Calculated properties

1. Mo3PtV4 in No. 123: DFT-r2SCAN intensity reflection coefficient at 450 nm 61 %, intensity reflection coefficient at 550 nm 60 %, intensity reflection coefficient at 633 nm 64 %, intensity reflection coefficient at 650 nm 66 %
2. BiInO6SbSc in No. 146, pressure: 2 GPa: DFT-r2SCAN lowest optical-branch frequency at the BZ center (negative for an imaginary mode) 77.51 cm⁻¹, average electronic part of the relative permittivity 4.866, directionally averaged long-wavelength refractive index 2.206, linear birefringence (e-ray index minus o-ray index) -0.096
3. ScP/AlN(000-1) contact: r2SCAN with HSE06 band edges (remark: this method failed its lab check) φBn 2.03 eV, φBp 3.58 eV
4. Se4Te2W3 in No. 187, electron carriers: HSE06 + spin-orbit coupling Seebeck coefficient S at T = 900 K and doping concentration 1e+18 cm⁻³ -441 μV K⁻¹, Seebeck coefficient S at T = 900 K and doping concentration 1e+19 cm⁻³ -446 μV K⁻¹, Seebeck coefficient S at T = 900 K and doping concentration 1e+20 cm⁻³ -259 μV K⁻¹, Seebeck coefficient S at T = 900 K and doping concentration 1e+21 cm⁻³ -103 μV K⁻¹
5. AsRhY2 in No. 38: DFT-r2SCAN plasma frequency 0.96 eV, Fermi velocity vF (rms) 2.76 ×10⁵ m/s, ρ0 × λ 165 ×10⁻¹⁶ Ω m², lowest Drude plasma frequency 0.56 eV, maximum plasma frequency 1.11 eV, resistivity × MFP along the best axis 114 ×10⁻¹⁶ Ω m²
6. Ac2CoSnO6 in C2/m: r2SCAN+U nearest-neighbour bond length d(Sn–O) 2.06 Å, nearest-neighbour bond length d(Co–O) 2.10 Å, nearest-neighbour bond length d(Ac–O) 2.49 Å
7. parawollastonite-type cadmium metasilicate: BEEF-vdW cell parameter a 7.090 Å, cell parameter along the b axis 7.368 Å, lattice constant c 15.376 Å, unit cell parameter beta 95.07 deg [lab value: a = 6.946, b = 7.256, c = 15.07 Å (on the paper's own axes)]
8. TiVGaC in P-3m1: DFT-r2SCAN calculated energy band gap 0.00 eV
9. CsKMgPb in No. 6, gallium at the lead position (Ga_{Pb}), substituted fraction x = 1/12: DFT-r2SCAN ΔE_sub 1.30 eV
10. MoP2V in No. 44: DFT-r2SCAN Vzz at the V nucleus -0.76 ×10²¹ V/m², electric field gradient asymmetry η at the vanadium nucleus 0.56, magnitude of CQ(V) 0.955 MHz, maximum vanadium nuclear quadrupole resonance (NQR) frequency 0.198 MHz, Vzz at the Mo nucleus -2.05 ×10²¹ V/m², electric field gradient asymmetry η at the molybdenum nucleus 0.85
11. Hf3N4 (trihafnium tetranitride) in No. 12, zirconium at the hafnium position (Zr_{Hf}), Wyckoff 4i, x = 0.23, y = 0, z = 0.73, growth conditions giving the defect its lowest formation energy: r2SCAN with HSE06 band edges defect formation energy of the 0 charge state for EF at the valence band edge 0.20 eV
12. Y2PdAuGa4 in Amm2: DFT-r2SCAN calculated band gap including spin-orbit coupling 0.00 eV
13. Ni2Si2Y in No. 129: DFT-r2SCAN N(EF) 0.50 per eV per atom
14. CsCl-type calcium monotelluride: r2SCAN+rVV10 magnetic moment per atom 0.00 μB/atom
15. LaYO3 (lanthanum yttriate) in No. 148, (0001)-oriented surface, film thickness 10.2 Å: DFT-HSE06 γ_surf 0.97 J/m²
16. HfZrO4 (hafnium zirconate) in No. 7, tungsten–yttrium defect pair (W_{Hf}–Y_{Hf}), ordered alloy phase: DFT-HSE06 (remark: some electrons of W_Hf–Y_Hf(-4) may be the host's own) defect magnetic moment μ in the q = -4 state 1 Bohr magnetons